Simulation summary

According to vdW-DF2, NiV2S6 (space group C2/m) has a computed band gap of 0.00 eV.
According to r2SCAN with HSE06's shift, amorphous Ge34As33Se33 (remark: a learned potential made the glass) has a refractive index at 1550 nm of 3.775.
At the r²SCAN level, Mg4Ag3Zn (space group R-3m) shows an interband ε2 (0.5 eV) of 37, an interband ε2 (0.75 eV) of 23, an interband ε2 (1 eV) of 17, an interband ε2 (1.25 eV) of 17, an interband ε2 (1.5 eV) of 29 and an interband ε2 (2 eV) of 20.
At the PBEsol+DMFT level, Cu2InO4 (space group I41/a) shows a largest lasting moment of a d shell in the paramagnet of 0.323 μB and a largest instantaneous moment of a d shell of 0.862 μB.
According to r²SCAN, Li3CmBi2 (space group P-3m1) has a sizes of spin moments (with spin-orbit coupling, Cm) of 6.78 μB and a net spin moment (with spin-orbit coupling) of 6.87 μB per formula unit.
In the lab, Bi (R-3m) shows a volume of 35.38 Å³/atom (diffraction). According to r2SCAN+D4, rhombohedral Bi has a volume of 35.9 Å³ per atom.
At the r²SCAN level, RbRhF4 (space group I4/mcm) shows an electrons per atom (filled shells, Rb 4p) of 6.0, a band centre from the valence band top (filled shells, Rb 4p) of -9.43 eV, an electrons per atom (filled shells, Rh 4d) of 7.0, a band centre from the valence band top (filled shells, Rh 4d) of -2.16 eV, an electrons per atom (filled shells, F 2p) of 5.6 and a band centre from the valence band top (filled shells, F 2p) of -4.43 eV.
According to HSE06 + spin-orbit coupling, electrons in Sr2InTaO6 (space group P21/c) has a Seebeck coefficient at 600 K (doping 1e+18 per cm³) of -630 μV/K, a Seebeck coefficient at 600 K (doping 1e+19 per cm³) of -433 μV/K, a Seebeck coefficient at 600 K (doping 1e+20 per cm³) of -245 μV/K and a Seebeck coefficient at 600 K (doping 1e+21 per cm³) of -95 μV/K.
At the r2SCAN+U+rVV10 level, InCrF4 (space group C2/m) shows an electrons per atom (filled shells, F 2p) of 5.6 and a band centre from the valence band top (filled shells, F 2p) of -6.20 eV.
According to r2SCAN+rVV10, glassy Si22Se78 (remark: a learned potential made the glass) has a density of 3.589 g/cm³, a Young's modulus of 11.236 GPa, a mean coordination of 2.440, a mean bond length of 2.309 Å and a formation energy of -0.252 eV/atom.
According to r2SCAN+rVV10, CuC10N2H6Br6 (space group P-1) has a magnetisation of 0.030 T.
At the PET-OMAD-S+D3(BJ) (machine-learned potential) level, TeBr3 (space group Cm) shows an energy of formation of -0.57 eV per atom.
According to r²SCAN, Pt6Cu5Sn (space group Immm) has an absorption of a small sphere in water (400 to 700 nm) of 16 μm²/μm³ and an absorption of a small sphere in water (700 to 1350 nm) of 5.5 μm²/μm³.
At the r²SCAN level, gallium replacing silicon (GaSi) in CdSiSb2 (space group I-42d) (1 in every 8 substituted) shows a lattice constant a of 6.374 Å, a lattice constant c of 12.00 Å, a mean distance from the doped site to its 4 nearest neighbours of 2.643 Å and a change in volume per atom of 0.342 %.
According to r2SCAN+rVV10, Ca6Se5S (space group C2/m) has a hole mass (at 10° from [10−1]) of 0.78 m_e and a hole mass (across that direction) of 0.77 m_e.
According to r2SCAN+rVV10, rhombohedral Pd20Te7(11-20) on trigonal La2O3(0001) has a shortest distance across of 2.18 Å and an interface dipole of 1.07 eV.
According to MACE-MPA-0 (machine-learned potential), SrCaSc2N2O2 (space group Pm) (remark: without LO-TO splitting) has a top optical phonon of 510 cm⁻¹.
According to r2SCAN + spin-orbit coupling, Mn2Pd4GaSn (space group R-3m) has a magnetic anisotropy constant of 0.13 MJ/m³, a magnetic anisotropy energy of 0.052 meV per magnetic atom, a magnetic anisotropy field of 0.41 T, a magnetic hardness parameter of 0.50, a bound on the energy product of 134 kJ/m³ and a spin magnetisation of 0.82 T.
According to r²SCAN, PbErCuSe3 (space group Pnma) has a hole mass (along b) of 0.42 m_e, a hole mass (along a) of 1.5 m_e and a hole mass (along c) of 2.2 m_e.
According to r²SCAN, BiMo6Se8 (space group R-3) has an electrons per atom (filled shells, Bi 6s) of 2.0, a band centre from the Fermi level (filled shells, Bi 6s) of -11.27 eV, an electrons per atom (filled shells, Bi 6p) of 2.3, an electrons per atom (filled shells, Mo 4d) of 5.2, a band centre from the Fermi level (filled shells, Mo 4d) of -2.43 eV and an electrons per atom (filled shells, Se 4p) of 4.4.
At the r²SCAN level, the (123) surface of SrLa5In6 (space group Immm) shows a work function of 3.27 eV.
According to r²SCAN, RuAl2 (space group Pnma) has a volume of 13.8 Å³ per atom.
According to r2SCAN+rVV10, tetragonal Nb3Si2(100) on orthorhombic PdS2(001) (remark: this method failed a lab check: work of separation) has a work of separation of 2.64 J/m².
According to r²SCAN, KLiSO4 (space group P31c) (remark: without LO-TO splitting) has a top optical phonon of 1200 cm⁻¹.